Mg2PdGa2 (C2/m) | r2SCAN meta-GGA | real dielectric function ε1(633 nm): -11 | imaginary part of the dielectric function at 633 nm: 15
Rh2TiSn (I4/mmm) | r2SCAN meta-GGA | E_coh: 5.49 eV/atom
Ba4HfAs4 (P4_2/nmc), (110) surface plane, outermost layer 2 Ba, subsurface 2 As, from the bulk band edges | r2SCAN+rVV10 | surface ionisation energy: 3.16 eV
Sr2AlGeP (P21/m) | r2SCAN+rVV10 | effective mass of electrons along the crystallographic b axis: 0.35 m₀ | electron effective mass at 17° from [101]: 0.41 m₀ | electron effective mass at 4° from [10−1]: 1.6 m₀
SiH2SeS (P1) | r2SCAN+rVV10 | in-plane electron effective mass: 0.28 m₀ | electron DOS effective mass: 1.0 m₀ | electron effective density of states (Nc) at 300 K: 2.7e+19 cm⁻³ | energy separation to the next conduction band: 0.54 eV | hole mass: 0.66 m₀ | hole effective mass parallel to the layers: 0.44 m₀
AgAlTeS (Cc) | r2SCAN+rVV10 | effective mass of electrons: 0.19 m₀
WC-type molybdenum mononitride, +2.4% shear, axes [11-20] and [0001] | DFT (PBEsol) | lowest optical phonon frequency at Γ (imaginary shown as negative): 475.4 cm⁻¹
wurtzite zinc telluride (P6_3mc) | PBEsol0 | theoretical largest energy gap near the Fermi level: 2.832 eV | theoretical electronic gap between occupied and empty levels: 2.832 eV; vs measured: ZnTe (P63mc): band gap = 2.3 eV (nanostructure, micro-photoluminescence of single nanowires at room temperature)
RbNa2Cu3As2 (R-3m) | r2SCAN meta-GGA | minimum Cu–As interatomic distance: 2.35 Å | minimum Na–As interatomic distance: 3.09 Å | minimum Rb–As interatomic distance: 3.53 Å
Ni4Pd5 (I4/mmm) | r2SCAN meta-GGA | unscreened Drude plasma energy: 5.74 eV | lowest bare plasma energy over all polarisations: 5.60 eV | −ε1/ε2 at 633 nm: 0.81 | absorptance averaged over the solar spectrum in the opaque limit: 27 % | VLT (10 nm film): 23 % | spectral width of the hyperbolic regime: 0.00 eV
Zn3BN3 (R3c) | r2SCAN meta-GGA | theoretical density: 5.32 g/cc | energy above the convex hull of competing phases: 79 meV per atom | cohesive energy Ec: 3.90 eV/atom
NiSi0.5Ge0.5(010)/Si0.5Ge0.5(001) interface with interstitial O, incorporated dose: 1.62x10^14 at/cm2 | r2SCAN meta-GGA (remark: another sort of site lies lower; the Fermi level reaches a band edge; an idealized interface; this method failed its lab check) | ΔφBn, doped minus clean interface: 0.03 eV
trirutile cobalt(II) tantalate | r2SCAN+U | theoretical min. direct gap: 3.17 eV; vs measured: band gap = 3.22 eV (trirutile, powder, UV-Vis diffuse reflectance)
Y3In3TiS8 (R-3m) | r2SCAN+SOC (remark: The undoped crystal's own electrons and holes change the coefficient by 10 μV/K or more up to 10¹⁹ per cm³ at 300 K, up to 10¹⁹ at 600 K and up to 10²⁰ at 900 K, and the second set's often at heavier doping and lower temperature too. Those values hang on the gap, and on giving electrons and holes the same relaxation time. r2SCAN usually makes a gap too narrow. HSE06 gives these bands a gap of 0.30 eV) | σ/τ at zero doping and T = 300 K: 1.3 ×10¹⁸ per Ω m s | σ/τ at zero doping and T = 600 K: 3.3 ×10¹⁸ per Ω m s | σ/τ at zero doping and T = 900 K: 6.1 ×10¹⁸ per Ω m s
cubic VIr3(111)/orthorhombic BaSi2O5(100) Schottky contact | r2SCAN+rVV10 with HSE06 band edges (remark: this method failed a lab check: a barrier's change between two metals on one substrate) | Schottky barrier to the conduction band: 4.59 eV | Schottky barrier to the valence band: 2.09 eV
Ca2Pt3ZnSi4 (P-4m2) | r2SCAN meta-GGA | density of states at the Fermi level: 0.35 per eV per atom